* cubic TiC, under biaxial strain of -0.8% in the (001) plane: MEAM (force field) atomic volume 10.7 Å^3/atom; vs lab value: unstrained TiC (Fm-3m): volume 10.13 Å³/atom (diffraction)
* K2FeO3 (space group C2/c): r2SCAN+U maximum on-site magnetic moment 3.12 μB, magnetization 0.00 T, energy advantage of parallel spin alignment over the best alternative arrangement -50 meV per magnetic atom
* B2 CoAl, ε_[001] = -1%, uniaxial: PBEsol density of states within about 0.2 eV of the Fermi energy 0.404 states/eV per atom, intraband plasma frequency ω_p (isotropic average) 4.067 eV, ħω_p,ab 4.102 eV, c-axis Drude plasma frequency 3.998 eV, direction-averaged ρλ 16.70 10⁻¹⁶ Ω m², ρ_0λ within the basal plane 16.14 10⁻¹⁶ Ω m²
* gamma-CuBr (space group F-43m), at 1.5 GPa: PBEsol calculated band gap 0.49 eV; vs lab value: CuBr (γ, F-43m) at ambient pressure: band gap 3.08 eV (0 K, direct)
* 2H-SnS2 (space group P-3m1), +2% biaxial strain in the (0001) plane: optB86b-vdW atomic volume 23.4 Å^3/atom
* NiHf2S4 (space group Cm), temperature: 600, doping: 21: scattering in proportion to the density of states in r2SCAN with spin-orbit coupling Seebeck coefficient at 600 K and an electron concentration of 10²¹ cm⁻³ with a scattering rate proportional to the density of states -77 uV/K, p-type Seebeck coefficient S (p = 10²¹ cm⁻³, T = 600 K, τ⁻¹ ∝ DOS) -1 uV/K
* NiPt5Ga2 (space group I4/mmm): r2SCAN calculated band gap 0.00 eV
* GaAs, doped with 10^18.5 cm⁻³ Mg, grown at 875 °C with anion share 0.5: VASP (PBEsol) log10 of the hole concentration in cm⁻³ 18.50, log₁₀ of the solubility C_sol in cm⁻³ 19.74, thermodynamic supersaturation -0.456 eV
* InAlN2 (space group P3m1), under biaxial strain of -1.2% in the (10-10) plane: PBE strain energy 3.648 meV/atom, mean in-plane normal stress in the tension-positive convention -3.682 GPa
* Na2Pb3 (space group P4132), treated as non-magnetic: r2SCAN formation energy from the elements -0.16 eV/atom
* Ba2ZnAlGe2 (space group P3m1): PBEsol electron-phonon-coupling-weighted log-average phonon energy 8.7 meV, intrinsic London penetration depth 135 nm, ξ_clean 40 nm, superconducting gap variation over the Fermi surface 49 %, λ_ep⟨(ħω)²⟩ 122 meV²
* La2MgPd2 (space group P4/mbm): PBE ρ 6.76 g/cm^3, energy above the convex hull of competing phases -3 meV/atom, cohesive energy 4.20 eV/atom, N(E_F) 0.71 per eV per atom
* CrCl2 (space group Pnnm), element: Cr: r2SCAN+U+V mean r2SCAN linear-response U 5.22 eV, average metal–ligand intersite Hubbard V from linear response (r2SCAN) 0.14 eV
* YCuP2 (space group P21/m): r2SCAN atomic volume 17.0 Å^3/atom; vs lab value: YCuP2 (Cmme): volume 17.13 Å³/atom (diffraction)
* C in Ge(001) at +1.5% strain under Sb at Δμ = −0.08 eV: VASP (PBE) surface energy γ 0.292 J/m^2, distance from a phase boundary 0.56 eV, energy of the segregated relative to the unsegregated state -0.0903 eV
* BaMg2Sb2 (space group P-3m1): PBE+D3(BJ) calculated band gap 0.82 eV